{"compound": "epitaxial Ba0.75Sr0.25O on Si(001), with 6 added O atoms", "method": "r2SCAN with dielectric-dependent hybrid r2SCAN band edges", "remark": "this method failed its lab check", "valence band lineup (Si measured from Ba0.75Sr0.25O) [eV]": 1.44, "internal photoemission threshold [eV]": 3.06}
{"compound": "orthorhombic VMnPd4", "space_group": "Pmmm, No. 47", "method": "r2SCAN", "Mn quadrupolar coupling constant C_Q (absolute value) [MHz]": 19.4, "maximum manganese nuclear quadrupole resonance (NQR) frequency [MHz]": 5.49}
{"compound": "rhombohedral NbZn3Ga3", "space_group": "R-3m, No. 166", "method": "r2SCAN", "real part ε_1 of the complex permittivity for 633 nm light": 8.2, "ε_2 at 633 nm": 11}
{"compound": "tetragonal Fe2TcIn", "space_group": "I4/mmm, No. 139", "method": "r2SCAN, with faces that a learned potential relaxed and DFT didn't", "nanoparticle formation energy ΔE_f at a size of 5 nm, using slab models relaxed only with a machine-learned interatomic potential [eV per atom]": 0.256}
{"compound": "Gd3GaO6", "space_group": "Cmc21", "method": "HSE06", "remark": "without scattering by spins", "κ_ph(300 K) along a from HSE06 Boltzmann transport calculations [W m-1 K-1]": 4.04, "lattice contribution to the thermal conductivity along b at room temperature (Boltzmann transport, HSE06 hybrid functional) [W m-1 K-1]": 3.16, "HSE06 κ_ph(300 K) along the crystallographic c axis from the Peierls–Boltzmann equation [W m-1 K-1]": 5.23, "mean phonon thermal conductivity κ_ph at room temperature for isotopically pure material (Boltzmann transport, HSE06) [W m-1 K-1]": 4.16, "κ_ph at room temperature along the most thermally conductive direction, from the BTE at the HSE06 level [W m-1 K-1]": 5.23, "measured": "thermal conductivity = 3.2 W/(m K) (polycrystal, 98% dense, 295 K, laser flash)"}
{"compound": "GeS", "space_group": "P212121", "method": "r2SCAN", "electron effective mass along c [m₀]": 0.20, "electron m* (∥ b) [m₀]": 0.46, "effective mass of electrons along the crystallographic a axis [m₀]": 0.94}
{"compound": "cubic BiAs", "space_group": "Fm-3m, No. 225", "method": "r2SCAN+rVV10", "average Bader charge of Bi [e]": 0.70, "average Bader charge of As [e]": -0.70}
{"compound": "tetragonal Pd4CuAg3", "space_group": "I4/mmm, No. 139", "method": "r2SCAN", "4d orbital population per Pd atom (occupied states)": 9.5, "occupied Pd 4d band center relative to the Fermi level [eV]": -2.12, "3d orbital population per Cu atom (occupied states)": 9.8, "occupied Cu 3d band center relative to the Fermi level [eV]": -2.01, "4d orbital population per Ag atom (occupied states)": 9.8, "occupied Ag 4d band center relative to the Fermi level [eV]": -4.40}
{"compound": "Mg3Pd7Si4", "space_group": "C2/m", "method": "r2SCAN", "⟨V_Bader⟩(Mg) [Å³]": 6.0, "⟨V_Bader⟩(Pd) [Å³]": 20.3, "⟨V_Bader⟩(Si) [Å³]": 14.7}
{"compound": "monoclinic Cs2NiVSe4", "space_group": "C2/c, No. 15", "method": "r2SCAN+rVV10 shifted to the HSE06 gap", "computed absorption threshold measured from the band-gap energy [eV]": 0.23, "direct absorption onset at α = 10 μm⁻¹ [eV]": 2.79, "α_direct at λ = 589 nm [per μm]": 1.3, "η_max of an ideal 0.5 μm thick solar cell (direct transitions only) [%]": 18.6}
{"compound": "rhombohedral Nb2CSb2", "space_group": "R-3m, No. 166", "method": "r2SCAN+rVV10", "N(E_F) [per eV per atom]": 0.45}
{"compound": "Ca2GaSnN", "space_group": "P21/m", "method": "r2SCAN", "N(E_F) [per eV per atom]": 0.090}
{"compound": "orthorhombic Cd2ZnSe3", "space_group": "Imm2, No. 44", "system": "interstitial Li atom", "method": "a hydrogen-like model (on r2SCAN+rVV10's band mass)", "remark": "a hydrogen-like estimate", "DD-RSH-CAM donor transition level below the conduction band minimum [eV]": 0.02, "deepest defect level from the nearest band edge (DD-RSH-CAM) [eV]": 0.02}
{"compound": "orthorhombic CdBeTe2", "space_group": "Pna21, No. 33", "method": "r2SCAN+rVV10, without spin-orbit coupling, at 300 K", "electron density-of-states effective mass [m₀]": 1.27, "hole DOS mass [m₀]": 0.89}
{"compound": "rhombohedral KScTe2", "space_group": "R-3m, No. 166", "method": "r2SCAN", "static k value": 14}
{"compound": "rhombohedral Mo6CTe8", "space_group": "R-3, No. 148", "method": "r2SCAN", "atomic volume [Å^3/atom]": 25}
{"compound": "monoclinic ReSbOF9", "space_group": "P21/c, No. 14", "method": "r2SCAN+rVV10", "Sb quadrupolar coupling constant C_Q (absolute value) [MHz]": 167, "maximum antimony nuclear quadrupole resonance (NQR) frequency [MHz]": 45.1, "V_zz(O) [×10²¹ V/m²]": 4.10, "EFG asymmetry (O)": 0.81, "O quadrupolar coupling constant C_Q (absolute value) [MHz]": 2.54, "maximum oxygen nuclear quadrupole resonance (NQR) frequency [MHz]": 0.692}
{"compound": "tetragonal AgMn2GaTe4", "space_group": "I-42m, No. 121", "system": "fixed AgCd2GaTe4 cell", "method": "PBEsol", "average nearest-neighbor distance [Å]": 2.722, "⟨d⟩ from the Mn site to its 4 NNs [Å]": 2.748}
{"compound": "rhombohedral SrB2H6", "space_group": "R3m, No. 160", "method": "r2SCAN+rVV10", "distance to the convex hull [meV per atom]": 27, "cohesive energy [eV per atom]": 3.60, "ρ [g/cm^3]": 2.09}
{"compound": "AuAlSe2", "space_group": "Ibam", "system": "at 300 K", "method": "r2SCAN+rVV10", "wavenumber below which vibrational modes carry 50% of the heat current [cm-1]": 34, "wavenumber below which vibrational modes carry 90% of the heat current [cm-1]": 147}
{"compound": "cubic Ba2AuAs", "space_group": "Fm-3m, No. 225", "method": "r2SCAN+rVV10", "square root of the per-axis mean-square displacement (MSD) of Ba at 298 K [Å]": 0.117, "square root of the per-axis mean-square displacement (MSD) of Au at 298 K [Å]": 0.146, "square root of the per-axis mean-square displacement (MSD) of As at 298 K [Å]": 0.110}
{"compound": "tetragonal CuAu7Ga2Sb2", "space_group": "I4/mmm, No. 139", "method": "r2SCAN", "Cu 3d projected DOS at the Fermi level (states/eV per Cu atom)": 0.092, "Au 5d projected DOS at the Fermi level (states/eV per Au atom)": 0.094, "Ga 4s projected DOS at the Fermi level (states/eV per Ga atom)": 0.054, "Ga 4p projected DOS at the Fermi level (states/eV per Ga atom)": 0.45, "Sb 5s projected DOS at the Fermi level (states/eV per Sb atom)": 0.041, "Sb 5p projected DOS at the Fermi level (states/eV per Sb atom)": 0.59}
{"compound": "Pt4AlSi3", "space_group": "Pm", "method": "r2SCAN", "second-order elastic constant C46 [GPa]": 5.3}
{"compound": "monoclinic Cu2TiTe3", "space_group": "P21/m, No. 11", "method": "rVV10", "atomic volume [Å^3/atom]": 25, "measured": "Cu2TiTe3 (C2/m): volume = 23.34 Å³/atom (diffraction)"}